Computed values

Q: What does r2SCAN0 give for cubic barium titanium oxide?
A: The isotropic shear modulus is 130 GPa, the Young's modulus (isotropic average) is 319 GPa, the orientation-averaged Poisson's ratio is 0.231, the C11 is 341 GPa, the C12 is 126 GPa and the C13 is 126 GPa.
As measured, it has a Young's modulus of 120 GPa (cubic, ceramic, above Tc), a C11 of 214 GPa (cubic) and a C12 of 140 GPa (cubic). As measured, BaTiO3 (tetragonal, P4mm) has a shear modulus of 67 GPa (293 K, polycrystal average from single-crystal data) and a Poisson's ratio of 0.332 (polycrystal, 293 K).

Q: What does r2SCAN give for MnPd2Cu (Fm-3m)?
A: The plasma frequency ωp is 5.54 eV, the root-mean-square Fermi velocity is 9.04 ×10⁵ m/s, the bulk resistivity × electron mean free path is 14.9 ×10⁻¹⁶ Ω m² and the degree of spin polarization of the current is 32 %.

Task: estimate the r2SCAN result for SrGa4O7 (C2/c) (+1.5% uniaxial strain along [010], other dimensions held).
Answer: static dielectric constant κ 9.5

Task: estimate the PBEsol result for hexagonal Ru₂Nb (P6₃/mmc) (on the lattice of MoRu2).
Answer: N(E) within ~0.2 eV of EF 0.971 states/eV per atom, unscreened plasma energy averaged over polarisation directions 6.262 eV, intraband plasma energy for polarisation parallel to the basal plane 6.604 eV, Drude plasma energy ħω_p along the c axis 5.516 eV, product of resistivity and electron mean free path, averaged over directions 6.371 10⁻¹⁶ Ω m² and product of resistivity and electron mean free path in the ab plane 5.655 10⁻¹⁶ Ω m²

Task: estimate the r2SCAN+rVV10 result for triclinic CaH₆S₄O₁₆ (P1̄).
Answer: highest phonon frequency ω_max 3258 cm^-1, ωLO,max at Γ 3258 cm^-1, average phonon frequency ⟨ω⟩ 765 cm^-1, TD derived from the average phonon frequency 1467 K, width of the largest phonon bandgap 1298 cm^-1 and vibrational energy at 0 K 142.2 meV per atom

Task: estimate the r2SCAN result for hexagonal Ru₂Mg₄LiH₁₃ (P6₃/mmc).
Answer: K/G 1.44, compressional wave velocity 6.46 km/s, vt 3.88 km/s, average elastic wave velocity vm 4.29 km/s, characteristic Debye temperature Θ 623 K and lower limit of lattice thermal conductivity 1.9 W/(m·K)

Q: What does r2SCAN with spin–orbit coupling give for electrons in the conduction band of tetragonal SrSe₂ (I4/mcm) (remark: The undoped crystal's own electrons and holes change the coefficient by 10 μV/K or more up to 10¹⁸ per cm³ at 900 K, and the second set's often at heavier doping and lower temperature too. Those values hang on the gap, and on giving electrons and holes the same relaxation time. r2SCAN usually makes a gap too narrow. HSE06 gives these bands a gap of 1.47 eV)?
A: The (S²σ/τ)_max at T = 300 K subject to abs(S) ≥ 100 μV/K is 29 ×10¹⁰ W/(m K² s).

Task: estimate the r2SCAN result for Ag6GeO4(SO4) (I41/amd) (at 300 K).
Answer: phonon thermal conductivity (κph) 1.0 W/(m·K), lattice thermal conductivity without isotope scattering 1.0 W/(m·K), lattice thermal conductivity including grain-boundary scattering (100 nm grains) 0.95 W/(m·K), lattice thermal diffusivity (D_lat) 0.44 mm²/s and CV 2.34 MJ/(m³ K)

Task: estimate the PBEsol result for ZrNbCN (P4/mmm).
Answer: D_calc 7.631 g/cm3, nearest-neighbor distance averaged over all atoms 2.245 angstrom, lattice parameter a 3.174 angstrom, unit-cell edge length c 4.538 angstrom and Zr-site bond length averaged over the 6 nearest neighbours 2.253 angstrom

Task: estimate the r2SCAN result for hexagonal GaInCu₂O₄ (P6̄m2).
Answer: V/N 12.3 Å³ per atom

Task: estimate the PBEsol result for monoclinic Ge₄SSe₂Te (P2/m) (remark: without LO-TO splitting).
Answer: maximum zone-center phonon frequency (no LO-TO splitting) 195 cm^-1

Task: estimate the r2SCAN result for tetragonal In₂Pr₂BaO₇ (P4₂/mnm).
Answer: energy offset between the first and second valence bands 0.00 eV

Task: estimate the r2SCAN result for hexagonal Mo₃CsS₃ (P6₃/m).
Answer: Cs 5p orbital occupancy per atom 6.0, EF-referenced center of mass of the occupied Cs 5p partial DOS -9.78 eV, Mo 4d orbital occupancy per atom 5.1, EF-referenced center of mass of the occupied Mo 4d partial DOS -3.39 eV, S 3p orbital occupancy per atom 4.7 and EF-referenced center of mass of the occupied S 3p partial DOS -4.45 eV

Task: estimate the r2SCAN result for tetragonal Ir₉HfSc₂ (P4/mmm).
Answer: wavelength of the dip in reflectivity 440 nm and reflectivity at the dip 41 %

Q: What does B3LYP give for tetragonal Mn2Sb (P4/nmm)?
A: The Mn spin magnetic moment ms is 4.50 Bohr magnetons.
Measurements on it find an ordered moment of 2.1 μB (for Mn, site I, neutron diffraction).

Task: estimate the DD-RSH-CAM result for lithium on the strontium site (LiSr) in tetragonal BiCa₂SrN (P4/mmm).
Answer: acceptor ionization energy (0/-1) 0.00 eV and (0/-1) defect level below the bottom of the conduction band 0.83 eV

Task: estimate the r2SCAN+rVV10 with HSE06 band edges result for LiF (100) (Fm3̄m)/Sb₂Se₃ (100) (Pnma).
Answer: valence band offset (LiF relative to Sb₂Se₃) -3.92 eV and conduction band offset (LiF relative to Sb₂Se₃) 6.59 eV

Q: What does r2SCAN give for orthorhombic In₃Ba₄Si (Pmm2)?
A: The ΔEf is -0.53 eV atom⁻¹.

Task: estimate the r2SCAN result for tetragonal Cu₂YSi₂ (I4/mmm).
Answer: Y 4d orbital occupancy per atom 2.3, EF-referenced center of mass of the occupied Y 4d partial DOS -2.98 eV, Cu 3d orbital occupancy per atom 9.7, EF-referenced center of mass of the occupied Cu 3d partial DOS -3.91 eV, Si 3p orbital occupancy per atom 3.3 and EF-referenced center of mass of the occupied Si 3p partial DOS -3.71 eV

Q: What does HSE06 with spin–orbit coupling give for Rb2PtC2 (P-3m1)?
A: The intrinsic Seebeck coefficient at 900 K is -38 uV/K.

Q: What does r2SCAN give for tetragonal MnZr₅ (P4/mmm)?
A: The magnetic moment per atom is 0.56 Bohr magnetons per atom.

Task: estimate the WC+U result for thortveitite-type manganese(II) pyrovanadate (-0.8% biaxial strain in the (001) plane).
Answer: largest local magnetic moment (spin contribution) 4.401 Bohr magnetons
In the lab, unstrained Mn2V2O7 (alpha, triclinic, P-1) shows an ordered moment of 5.19 μB (single crystal, for Mn, 4 K, single-crystal neutron diffraction refinement).

Task: estimate the r2SCAN result for Y3Mg3CuAuAl (P-6).
Answer: Al 3p orbital occupancy per atom 2.9 and EF-referenced center of mass of the occupied Al 3p partial DOS -1.59 eV

Task: estimate the r2SCAN result for lithium niobate-type magnesium metatitanate.
Answer: cV(298 K) 0.758 J/g·K